First-principles data

According to DD-RSH-CAM with spin-orbit coupling, trigonal PbI2 (space group P-3m1) has a calculated electronic band gap of 2.61 eV. When PbI2 (hexagonal, P-3m1) is measured, the band gap is 2.3 eV (300 K, direct).

At the HSE06 level, rhombohedral KLuO2 (space group R-3m) shows a calculated electronic band gap of 5.38 eV.

At the r2SCAN+rVV10 level, Ca2ZnO2Cl2 (space group I4/mmm) shows a calculated electronic band gap of 2.43 eV.

According to r2SCAN0, CsCl-type NaF has a calculated electronic band gap of 9.87 eV. In the lab, NaF (phase not stated) shows a band gap of 11.5 eV (approximate, exciton absorption not clearly separated, optical absorption).

According to HSE06@PBE, tetragonal ZnCdS2 (space group P-4m2) has a calculated electronic band gap of 2.52 eV.

According to an optimally tuned hybrid with spin-orbit coupling, K2ZnO2 (space group Ibam) has a calculated electronic band gap of 4.82 eV.

According to r²SCAN, tetragonal BeB2S4 (space group P42/m) has a calculated electronic band gap of 3.05 eV.

At the an optimally tuned hybrid with spin-orbit coupling level, orthorhombic Lu2ZnHfO6 (space group Cmc21) shows a calculated electronic band gap of 5.95 eV.

At the r2SCAN+rVV10 level, monoclinic BaAs2 (space group P21/c) shows a calculated electronic band gap of 0.60 eV.

According to GGA-PBEsol, tetragonal Cu2TlS2 (space group I4/mmm) has a calculated electronic band gap of 0.00 eV.

According to B3LYP, half-Heusler NbRuSb has a calculated electronic band gap of 1.38 eV.

At the WC level, rhombohedral HfSiC2(11-20) surface (space group R3m) (5.0 Å thick) shows a calculated electronic band gap of 0.00 eV.

At the WC level, orthorhombic Nb2WMo(010) surface (space group Cmmm) (4.5 Å thick) shows a calculated electronic band gap of 0.00 eV.

At the r²SCAN level, Co2Ni2Zn (space group I4/mmm) shows a calculated electronic band gap of 0.00 eV.

At the GGA-PBE level, K2S (space group Fm-3m) (at 6 GPa) shows a calculated electronic band gap of 2.88 eV.

At the r2SCAN+rVV10 level, trigonal Zr2Pb2C (space group P-3m1) shows a calculated electronic band gap of 0.00 eV.

According to r2SCAN+rVV10, monoclinic WSeBr3 (space group C2/m) has a calculated electronic band gap of 0.99 eV.

According to HSE06, wurtzite GaP (space group P63mc) has a calculated electronic band gap of 2.13 eV. In the lab, GaP (P63mc) shows a band gap of 2.19 eV (nanostructure, film, 10 K, photoluminescence excitation).

According to GW (G0W0@PBE), cubic ScAuGe (space group F-43m) has a calculated electronic band gap of 0.35 eV.

At the MS2 level, wurtzite CdS (space group P63mc) (+0.5% isotropic strain within the (0001) plane) shows a calculated electronic band gap of 1.52 eV. In experiments on unstrained CdS (P63mc), the band gap is 2.42 eV (bulk).

At the HSE06 level, NaLiZn2Sb2 (space group P-4m2) shows a calculated electronic band gap of 1.04 eV.

At the HSE06@PBE level, cubic BaF2 (pressurized to 12 GPa) shows a calculated electronic band gap of 9.49 eV. Experiment gives BaF2 (Fm-3m) at ambient pressure a band gap of 10.59 eV.

At the LDA level, tetragonal Ru2RhPt (space group I4/mmm) shows a calculated electronic band gap of 0.00 eV.

At the HSE06 level, hexagonal Cs2KZn3As3 (space group P-6m2) shows a calculated electronic band gap of 1.13 eV.